crystal; space group; system; functional; result; observed
orthorhombic GeAs2S; Pmn2_1, no. 31; -; r2SCAN+rVV10; "hole effective mass in the heaviest direction 1.42 m0; vertical energy spacing from the valence band edge to the next band below 1.05 eV; smallest vertical gap to the next band up among states near the conduction band edge 1.52 eV; minimum energy spacing between the highest and second-highest valence bands near the band edge 0.58 eV; mean in-plane effective mass of holes m_h* 0.33 m0"; -
rhombohedral FeLaO3; -; -; PBE+U; "maximum local magnetic moment 3.82 Bohr magnetons; J_s 0.00 T; energy gain of the FM state over the most stable alternative spin configuration -284 meV per magnetic atom"; "FeLaO3 (orthoferrite (perovskite), Pnma): saturation magnetisation 0.00829 T (298 K, weak net moment of canted antiferromagnet); FeLaO3 (orthorhombic perovskite, Pnma): ordered moment 3.9 μB (for Fe)"
monoclinic TiLi5P3; C2/c, no. 15; -; r2SCANh; cell volume per atom 16.6 Å^3/atom; -
Rb; Im-3m; -; r2SCAN; intrinsic resistivity at 300 K 4.9 μΩ-cm; resistivity 12.5 μΩ cm (DC)
rhombohedral CNI; R3m, no. 160; -; rev-vdW-DF2; crystal density 3.34 g/cm3; -
hexagonal CdCuLa; P-62m, no. 189; -; r2SCAN with the coupling to phonons; electronic heat capacity coefficient γ_el (r2SCAN functional) 11.31 mJ/(mol K²); -
cubic KBr; Fm-3m, no. 225; on the lattice of RbBr; r2SCAN; harmonic mean of the directional hole effective masses 1.735 m0; -
monoclinic PdB2S4; C2/m, no. 12; -; HSE06; calculated smallest valence-to-conduction band separation at the same k-point 2.74 eV; -
chalcopyrite InAgS2; -; -; r2SCAN; calculated E_g (direct) 0.798 eV; band gap 1.9 eV (chalcopyrite)
KF; Fm-3m; -; LDA; incompressibility 44 GPa; bulk modulus 30.5 GPa (NaCl structure, 298 K, adiabatic)
trigonal AlGa2Sb3; P3m1, no. 156; -; LDA; harmonic mean of the directional hole effective masses 0.066 m0; -
rhombohedral Ir3LaCaLi; R3m, no. 160; -; PBEsol; "crystal density 11.83 g/cm3; Fermi-level density of states 1.09 per eV per atom"; -